Computed values

When unstrained NaInO2 (rhombohedral delafossite, R-3m) is measured, the band gap is 3.9 eV (powder, diffuse reflectance spectroscopy). We ran DFT (PBE) on layered rock-salt sodium indate (in the unit cell of CuInO$_{2}$) and found that its calculated direct band gap is 1.280 eV.
We ran HSE06 hybrid DFT on rock-salt CaTe in Fm-3m (at 8 GPa) and found that its calculated direct band gap is 3.211 eV.
When Ga$_{2}$AlP$_{2}$Sb in I-4m2, tetragonal (in the unit cell of Ga$_{2}$AlP$_{2}$As) is calculated with DFT-LDA, the calculated direct band gap is 0.538 eV.
We ran HSE06 hybrid DFT on ScInN$_{2}$ in P4/mmm, tetragonal and found that its calculated direct band gap is 1.931 eV.
In experiments on unstrained BAs (F-43m), the smallest direct gap is 4.12 eV (298 K, ellipsometry). We ran GW (G0W0@PBEsol) on cubic boron monoarsenide (+1.5% (001) biaxial strain) and found that its calculated direct band gap is 3.842 eV.
Experiment gives ZnSe (cubic, F-43m) at ambient pressure a band gap of 2.67 eV (300 K). We ran DFT (PBEsol) on zinc-blende ZnSe (under 4 GPa pressure) and found that its calculated direct band gap is 1.458 eV.
In experiments on unstrained BaTiO3 (P4mm), the smallest direct gap is 3.05 eV (298 K, optical absorption). When rhombohedral barium metatitanate (+1.5% (0001) biaxial strain) is calculated with DFT (PBEsol), the calculated direct band gap is 2.840 eV.
We ran mBJ on trilithium arsenide in P6$_{3}$/mmc, hexagonal (+3% strain applied along the [0001] axis) and found that its calculated direct band gap is 2.344 eV.